Calculations on ordered KBr₀.₅Cl₀.₅ [Cmc2₁, No. 36] with HSEsol yield a calculated band-gap energy of 5.76 eV.

With DFT-r2SCAN, we obtain for LiZrCu₂P₂ [P3̄m1, No. 164] (no spin) a calculated band-gap energy of 0.00 eV.

Calculations on WReRh [Ama2, No. 40] with DFT-r2SCAN yield a calculated band-gap energy of 0.00 eV.

Calculations on RbCdAs [P6₃/mmc, No. 194] with DFT-HSE06 yield a calculated band-gap energy of 0.49 eV.

Calculations on K₂Cu₂TiSe₄ [P222, No. 16] with DFT-r2SCAN yield a calculated band-gap energy of 1.00 eV.

Calculations on OsO₂ [P4₂/mnm, No. 136] (on the lattice of RhO2) with DFT-PBEsol yield a calculated band-gap energy of 0.00 eV.

Calculations on chalcopyrite ZnSnP2 [I-42d] with DFT-PBE yield a calculated band-gap energy of 0.70 eV. As measured, ZnSnP2 (I-42d) has a band gap of 1.66 eV (chalcopyrite, at Γ).

Calculations on PbPdF6 [R-3] with r2SCAN+rVV10 yield a calculated band-gap energy of 1.96 eV.

Calculations on AlGaNP [Pm, No. 6] (1 + 1 superlattice) with PBE+SOC yield a calculated band-gap energy of 0.00 eV.

With DFT-PBE, we obtain for FeF₂ [P31m, No. 157] a calculated band-gap energy of 0.70 eV.

Calculations on zinc-blende CdTe [F-43m] with MS2 yield a calculated band-gap energy of 1.01 eV. Measurements on it find a band gap of 1.44 eV.

Calculations on Ga2IBr [P-1] with G0W0 with spin-orbit coupling yield a calculated band-gap energy of 1.59 eV.

With DFT (LDA), we obtain for zuktamrurite (FeP₂) a calculated band-gap energy of 0.34 eV. Experiment gives FeP2 (Pnnm) a band gap of 0.37 eV.

With DFT-PBE, we obtain for C₃Si₂ [R3m, No. 160] (-3% biaxial strain in the (11-20) plane, other dimensions held) (remark: doubtful: so small a gap may close between the k-points) a calculated band-gap energy of 0.08 eV.

Calculations on B₂NAs [P4̄m2, No. 115] (+1% biaxial strain in the (001) plane) with optB86b-vdW yield a calculated band-gap energy of 0.00 eV.

With DFT-HSE06, we obtain for V₂MoO₈ [Cmm2, No. 35] a calculated band-gap energy of 2.12 eV.